Calculated properties

- trigonal V$_{10}$Ga$_6$C [P-31m]: r²SCAN volumetric mass density 6.91 g cm⁻³, E$_{hull}$ (compound itself excluded from the hull) 7 meV/atom, cohesive energy 4.55 eV atom⁻¹, density of states at the Fermi level 0.63 per eV per atom
- rhombohedral tetraaluminium tricarbide [R-3m], silicon atom occupying a carbon lattice site (Si$_\text{C}$), site 3a at 0 0 0, in the growth that favours it most: r²SCAN with HSE06 band edges formation energy E$_f$ of the defect with charge +2 for a Fermi level at the top of the valence band 2.25 eV, formation energy E$_f$ of the defect with charge +1 for a Fermi level at the top of the valence band 1.74 eV, formation energy E$_f$ of the defect with charge 0 for a Fermi level at the top of the valence band 1.48 eV
- cubic Be$_3$Mn$_4$Si$_3$O$_{12}$S [P-43n]: PBEsol site-resolved spin magnetic moment of Mn 3.86 Bohr magnetons
- orthorhombic IrCu$_2$Al$_4$ [Cmmm]: r²SCAN ħω_p 5.07 eV, Fermi velocity v$_F$ (rms) 7.75 ×10⁵ m/s, bulk resistivity × electron mean free path 16.2 ×10⁻¹⁶ Ω m², smallest intraband plasma frequency 4.67 eV, max. plasma freq. 5.50 eV, figure of merit ρλ along the optimal transport axis 13.3 ×10⁻¹⁶ Ω m²
- monoclinic Cs$_2$Ga$_2$As$_2$O [C2/m]: r²SCAN+rVV10 mean atomic volume 26.0 Å^3/atom
- rhombohedral KInS$_2$ [R-3m]: r²SCAN occupied S 3p band center relative to the valence band maximum -1.47 eV
- monoclinic In$_2$Ga$_2$Sn [C2/m]: r²SCAN Sn-site V$_{zz}$ -7.54 ×10²¹ V/m², η of the EFG at Sn 0.33
- orthorhombic KPtUS$_3$ [Cmcm]: r²SCAN NN Pt–S separation 2.39 angstrom, NN U–S separation 2.71 angstrom, NN K–S separation 3.24 angstrom
- orthorhombic V$_3$Pd$_4$ [Cmmm], silver atom occupying a palladium lattice site (Ag$_\text{Pd}$) (15-fold site), 1 in 16: PBEsol density of states within about 0.4 eV of the Fermi energy 0.857 states/eV per atom
- CdGa4P4S [R3m]: r²SCAN bulk modulus B 81 GPa
- trigonal GdZnGaGe$_2$ [P3m1]: r²SCAN (remark: the magnetic order is undecided) maximum local magnetic moment 7.03 Bohr magnetons, magnetization 0.79 T, magnitude of the spin polarisation P at the Fermi energy 54 %, energy of the lowest non-ferromagnetic order relative to the ferromagnetic state 1 meV per magnetic atom
- monoclinic Sc$_2$WMoC$_3$ [Cm]: r²SCAN small-sphere absorption in water over the 400–700 nm range 16 μm²/μm³, small-sphere absorption in water over the 700–1350 nm range 5.9 μm²/μm³
- hexagonal Y$_3$RhPd$_2$Sn$_3$ [P-62m]: r²SCAN density of states within about 0.2 eV of the Fermi energy 0.418 states/eV per atom
- Tl2HgGeTe4 [I-42m]: r²SCAN+rVV10 mean atoms-in-molecules (AIM) basin volume for Tl 29.0 Å³, mean atoms-in-molecules (AIM) basin volume for Hg 26.1 Å³, mean atoms-in-molecules (AIM) basin volume for Ge 19.4 Å³, mean atoms-in-molecules (AIM) basin volume for Te 37.2 Å³
- NASICON-type BaTi$_4$(PO$_4$)$_6$, n-type conduction: HSE06 with spin–orbit coupling (remark: The electrons are so heavy that they may hop rather than move in bands, which the calculation assumes) absolute Seebeck coefficient S(T = 600 K) at doping level N = 1e+18 cm⁻³ -840 μV/K, absolute Seebeck coefficient S(T = 600 K) at doping level N = 1e+19 cm⁻³ -642 μV/K, absolute Seebeck coefficient S(T = 600 K) at doping level N = 1e+20 cm⁻³ -444 μV/K, absolute Seebeck coefficient S(T = 600 K) at doping level N = 1e+21 cm⁻³ -247 μV/K
- rhombohedral Rb$_2$MgZnCl$_6$ [R-3m]: r²SCAN+rVV10 NN Zn–Cl separation 2.43 angstrom, NN Mg–Cl separation 2.48 angstrom, NN Rb–Cl separation 3.50 angstrom
- Fe5Ni4 [I4/mmm]: r²SCAN ΔE$_f$ -0.03 eV atom⁻¹
- SrSnS3 [Pnma], Sn vacancy, in the growth that favours it most: r²SCAN with HSE06 band edges defect formation enthalpy with the Fermi energy at midgap 1.78 eV
- orthorhombic NiPt$_3$Al [Cmcm]: r²SCAN (remark: metallic, and in good metals electrons carry most of the heat) Pugh's ductility index (B/G) 2.70, longitudinal speed of sound 4.63 km s⁻¹, v$_t$ 2.31 km s⁻¹, average speed of sound 2.59 km s⁻¹, Debye temperature 320 K, minimum lattice thermal conductivity κ$_{min}$ 0.89 W/m-K
- Ca3Ta2O8 [Cmce]: r²SCAN vibrational free energy at 50 K 64 meV/atom, vibrational free energy at 100 K 62 meV/atom, vibrational free energy at 200 K 52 meV/atom, vibrational free energy at 298 K 34 meV/atom, vibrational free energy at 600 K -59 meV/atom, vibrational free energy at 1000 K -237 meV/atom
- trigonal Ba$_3$CaPt$_2$O$_9$ [P-3m1]: r²SCAN calculated band gap 0.00 eV
- C13H9F2NO [P-1]: r²SCAN+rVV10 shifted to the HSE06 gap absorption threshold for vertical transitions at α = 1 μm⁻¹ 4.17 eV, calculated onset–gap separation (E$_{onset}$ − E$_{gap}$) 0.08 eV, absorption threshold for vertical transitions at α = 10 μm⁻¹ 4.20 eV, α at 589 nm (direct transitions only) 0.00 per μm, ideal PCE at 0.5 μm absorber thickness (direct transitions only) 0.0 %
- hexagonal SrCuBi [P6$_3$/mmc]: r²SCAN+rVV10 mean Bader charge on strontium atoms 1.41 e, mean Bader charge on copper atoms -0.29 e, mean Bader charge on bismuth atoms -1.12 e
- defect stannite zinc indium selenide [I-42m]: r²SCAN r2SCAN band gap before spin-orbit correction 1.38 eV [measured: ZnIn2Se4 (I-42m): band gap 1.82 eV (film, 293 K, optical absorption)]